Calculated properties

Within N12, SiO2 (C2) is found to have a computed Eg^dir of 6.204 eV. In experiments on SiO2 (P42/mnm), the optical gap is 8.75 eV (single crystal, 290 K, optical absorption threshold).

Within LDA, anticotunnite Li2O (at a pressure of 4 GPa) is found to have a computed Eg^dir of 6.214 eV.

Within PBEsol, scheelite-type BaWO4 (I41/a) (-2% biaxial strain in the (001) plane) is found to have a computed Eg^dir of 4.818 eV.

Within DD-PBE0, C6Cl6 (P21/c) (-0.5% biaxial strain in the (100) plane) is found to have a computed Eg^dir of 6.089 eV.